Calculated properties

r2SCAN+rVV10 gives C₁₁H₁₃ClN₂O (P-1) an elastic tensor component C24 of 0.2 GPa, an elastic tensor component C25 of 3.7 GPa, an elastic tensor component C26 of -2.5 GPa, an elastic tensor component C34 of 2.5 GPa, an elastic tensor component C35 of 4.3 GPa and an elastic tensor component C36 of 0.5 GPa.
PET-OMAD-S (machine-learned potential) gives Al1 B3 Ga2 N2 P4 (Cm) (+1.5% biaxial strain in (001), no Poisson relaxation) a minimum optical phonon frequency ω_min at the Γ point (imaginary modes negative) of 98.35 cm^-1.
HSE06 gives Al on Hf's site next to interstitial H in monoclinic HfO2 (P21/c) (remark: the host may rearrange around Al_Hf(+1)) a pairing energy for Fermi level at the host's own trapped hole's level (energy cost of separating the pair) of 0.04 eV.
r2SCAN+rVV10 predicts that Cu6 Te2 Zn9 (P-4m2) has a volumetric mass density of 7.57 g/cm³, an energy relative to competing phases of 137 meV atom⁻¹, a crystal binding energy relative to isolated atoms of 2.72 eV per atom and a density of states at the Fermi level of 0.25 per eV per atom.
r2SCAN predicts that Mg1 O4 Se1 (Pmn2₁) has an E_form of -1.56 eV per atom. In the lab, Mg1 O4 Se1 (phase not stated) shows a formation enthalpy of -968.51 kJ/mol, or -1.673 eV/atom (298 K).
r2SCAN+rVV10 predicts that Au2 Bi4 Pd1 (C2/m) has a plasma energy ħω_p of 6.20 eV, an rms electron group velocity at E_F of 8.82 ×10⁵ m/s, a ρλ of 12.2 ×10⁻¹⁶ Ω m², a smallest principal plasma frequency of 4.86 eV, a max. plasma freq. of 7.03 eV and a product of resistivity and electron mean free path along the most favourable axis of 9.82 ×10⁻¹⁶ Ω m².
r2SCAN+rVV10 gives Ge1 S1 (R3m) a hole effective mass m_h* in the (001) plane of 0.35 m_e and a m*_h,∥c of 0.94 m_e. Experimentally, Ge1 S1 (orthorhombic layered, Pnma) has a hole mass of 2.44 m_e (along c, 77 K, ARPES).
r2SCAN predicts that B1 Be2 F2 O3 Tl1 (R32) has an O quadrupolar coupling magnitude of 3.70 MHz, a highest O NQR frequency of 1.05 MHz, a zz component of the F electric-field-gradient tensor in its principal axis system of 4.90 ×10²¹ V/m² and an EFG asymmetry parameter η at the F site of 0.00.
r2SCAN predicts that Ba2 Cu1 F6 (Cmce) has an average net Bader charge per Ba atom of 1.73 e, an average net Bader charge per Cu atom of 1.36 e and an average net Bader charge per F atom of -0.80 e.
r2SCAN+rVV10 gives K2 S6 Ti1 Y2 (C2/m) an electron mass parallel to the b-axis of 1.5 m_e, a m_e* at 6° from a of 1.9 m_e and an effective electron mass at 6° to the ab-plane normal of 6.4 m_e.
r2SCAN predicts that Ge4 La2 Ni3 Zn1 (P-4m2) has a resistivity–mean free path product along the worst axis of 29.5 ×10⁻¹⁶ Ω m².
r2SCAN gives Cs1 O8 Pt1 S2 (P-1) an electron effective mass along a of 2.9 m_e.
HSE06 gives the Zn(Ga)–S(O) center in β-Ga₂O₃ (remark: shallow levels aren't counted) a lowest stable net charge of -1 e.
r2SCAN gives SrAg2Sn2 (I4/mmm) a zz component of the Sn electric-field-gradient tensor in its principal axis system of -12.8 ×10²¹ V/m² and an EFG asymmetry parameter η at the Sn site of 0.00.
r2SCAN predicts that P1 Sc1 Te1 (Pnma) has a real part of the dielectric constant at a wavelength of 633 nm of 19 and an absorptive part ε_2 of the complex permittivity for 633 nm light of 17.
r2SCAN gives Au2 Mo1 Pd2 (P-3m1) a real part of the dielectric constant at a wavelength of 633 nm of -8.5 and an absorptive part ε_2 of the complex permittivity for 633 nm light of 20.
PBEsol gives Mo1 Nb1 Ta1 W1 (P-43m) a polycrystalline P-wave velocity of 5.096 km/s, a shear sound speed (polycrystalline) of 2.501 km/s and an elastic Debye temperature θ_D of 329.1 K.
r2SCAN gives Ca2 Ir1 O4 (Pbca) a largest spin magnetic moment in an atom-centered sphere of 0.36 μB and an energy of the lowest competing magnetic order relative to the lowest altermagnetic order of -0.4 meV per magnetic atom.
r2SCAN gives Ca3 Mn1 N3 (Cmcm) a CBM effective mass of 1.10 m_e.
r2SCAN+rVV10 predicts that Ba5Zn3 (P4/mmm) has a real part of the dielectric constant at a wavelength of 633 nm of -5.2 and an absorptive part ε_2 of the complex permittivity for 633 nm light of 9.4.
r2SCAN + spin-orbit coupling gives As4 Ga2 Mg1 Si1 (I-42m) a S_a (undoped, 600 K) of -630 μV/K, a S_a (undoped, 900 K) of -429 μV/K, a thermoelectric power of the undoped crystal parallel to the c axis at 600 K of -500 μV/K and a thermoelectric power of the undoped crystal parallel to the c axis at 900 K of -318 μV/K.
r2SCAN+rVV10 predicts that Au3 Ba2 Sb4 Sc1 (P-4m2) has a density of states at the Fermi energy including spin-orbit interaction of 0.56 per eV per atom.
r2SCAN + spin-orbit coupling gives mobile holes (h⁺) in Ag2 Bi1 Sc1 Se4 (P2/m) (remark: The undoped crystal's own electrons and holes change the coefficient by 10 μV/K or more up to 10¹⁸ per cm³ at 600 K and up to 10¹⁹ at 900 K, and the second set's often at heavier doping and lower temperature too. Those values hang on the gap, and on giving electrons and holes the same relaxation time. r2SCAN usually makes a gap too narrow. HSE06 gives these bands a gap of 0.70 eV) a Seebeck coefficient at 900 K and a carrier concentration of 1e+18 cm⁻³ of 119 μV/K, a Seebeck coefficient at 900 K and a carrier concentration of 1e+19 cm⁻³ of 329 μV/K, a Seebeck coefficient at 900 K and a carrier concentration of 1e+20 cm⁻³ of 224 μV/K and a Seebeck coefficient at 900 K and a carrier concentration of 1e+21 cm⁻³ of 100 μV/K.
r2SCAN predicts that B4 Bi1 Ga3 O12 (R32) has a phonon free energy at 50 K of 99 meV atom⁻¹, a phonon free energy at 100 K of 98 meV atom⁻¹, a phonon free energy at 200 K of 91 meV atom⁻¹, a phonon free energy at 298 K of 78 meV atom⁻¹, a phonon free energy at 600 K of 10 meV atom⁻¹ and a phonon free energy at 1000 K of -131 meV atom⁻¹.